Calculated properties

triclinic Pt2Ag4Au3 (P-1, triclinic)
functional: r²SCAN
Pt 5d partial density of states at the Fermi level per eV per Pt atom: 0.38
Ag 4d partial density of states at the Fermi level per eV per Ag atom: 0.055
Au 5d partial density of states at the Fermi level per eV per Au atom: 0.094

orthorhombic GeAsSe (Pnna, orthorhombic)
functional: rVV10
average volume per atom: 26.7 Å^3/atom
expt.: volume = 24.94 Å³/atom (diffraction)

NiPt3 (P4/mmm), dilute Sn solute
functional: r²SCAN
remark: it replaces Pt
solution energy referenced to the solute chemical potential at saturation: 0.48 eV
volume change of the host lattice: 4.1 Å³ per solute atom

tetragonal ordered Sn0.5Ge0.25Si0.25 (P-4m2, tetragonal), (001) plane strained biaxially by -1.5%
functional: r²SCAN
theoretical E_g^dir: 0.344 eV

orthorhombic Ir3Rh5 (Pmm2, orthorhombic), neutral vacancy on the Ir sublattice (VIr) (site 1 of 2), Rh-rich case, periodic cell with 32 atoms
functional: PBEsol
defect formation energy: 2.09 eV

Li2BeGeSe4 (I-4)
functional: HSE06
effective mass of electrons: 0.69 m_0

orthorhombic NHS7 (Pnma, orthorhombic)
functional: r2SCAN+rVV10
m_h* along c: 1.9 m_0
hole effective mass along the a axis: 3.1 m_0
b-axis hole effective mass: 4.6 m_0

SrLa2HfO6 (R3), holes
functional: r2SCAN with spin–orbit coupling
maximum PF/τ at 300 K: 21 ×10¹⁰ W/(m K² s)
maximum PF/τ at 600 K: 26 ×10¹⁰ W/(m K² s)
maximum PF/τ at 900 K: 26 ×10¹⁰ W/(m K² s)

monoclinic Ag2MnO3 (C2/m, monoclinic)
functional: r²SCAN
average volume per atom: 12.5 Å^3/atom

hexagonal LaCu3Al2 (P6/mmm, hexagonal)
functional: LDA
remark: doubtful
average DOS within approximately ±0.2 eV of the Fermi level: 0.437 states/eV per atom

hexagonal LuOs3B2 (P6/mmm, hexagonal)
functional: r²SCAN
real permittivity ε′ at 633 nm: -8.3
dielectric loss factor ε″ at 633 nm wavelength: 10

Sr2Pd3Si5 (Ibam)
functional: r²SCAN
reflectivity at 450 nm: 41 %
reflectivity at 550 nm: 49 %
reflectivity at 633 nm: 55 %
reflectivity at 650 nm: 56 %

triclinic Fe3TiSb2(PO4)6 (P1, triclinic)
functional: r2SCAN+U
E above hull: 52 meV per atom
density: 3.59 g/cc
spin-orbit-corrected formation energy per atom: -2.257 eV/atom

ScPd2Ga on 4H-SiC(000-1)
functional: r²SCAN
specific interface energy γ_i: 1.32 J m-2

tetragonal Li2CuSn2 (I41/amd, tetragonal)
functional: r²SCAN
N(E_F): 0.26 per eV per atom

hexagonal ScMo13P9 (P-6m2, hexagonal)
functional: r²SCAN
volume-normalised absorption cross-section of a small spherical particle in water over 400–700 nm: 12 μm²/μm³
volume-normalised absorption cross-section of a small spherical particle in water over 700–1350 nm: 3.9 μm²/μm³

CaYNi2P2 (P-3m1)
functional: r²SCAN
V_zz at the Ca nucleus: -1.31 ×10²¹ V/m²
EFG asymmetry parameter η at the Ca site: 0.00
magnitude of C_Q(Ca): 1.29 MHz
highest NQR transition frequency for Ca: 0.277 MHz
V_zz at the Y nucleus: -2.02 ×10²¹ V/m²
EFG asymmetry parameter η at the Y site: 0.00

orthorhombic Ca4PtGe3 (Pmm2, orthorhombic)
functional: r²SCAN
N(E_F): 0.54 per eV per atom

orthorhombic Y4SiTe3 (Cmmm, orthorhombic)
functional: r2SCAN, from the optical spectrum
plasma frequency of the Drude term: 3.39 eV

BaCo2Si2 (I4/mmm)
functional: HSE06
theoretical VBM–CBM gap: 0.00 eV

SnTe2 (P-3m1)
functional: rVV10
softest optical mode frequency at q = 0 (negative if unstable): 92.23 cm-1

tetragonal Sc2Zn2In (P4/mbm, tetragonal)
functional: r²SCAN
E_form: -0.46 eV/atom

rhombohedral TlScIn2Br6 (R-3, rhombohedral)
functional: HSE06
theoretical VBM–CBM gap: 3.24 eV

tetragonal ordered Mg7In0.5Ga0.5 (P4/mmm, tetragonal)
functional: r²SCAN
plasma frequency: 7.18 eV
rms band velocity at the Fermi level: 10.6 ×10⁵ m/s
λ × ρ_0: 10.5 ×10⁻¹⁶ Ω m²
ω_p,min: 7.13 eV
largest principal value of ω_p: 7.29 eV
ρλ along the most favorable axis: 10.2 ×10⁻¹⁶ Ω m²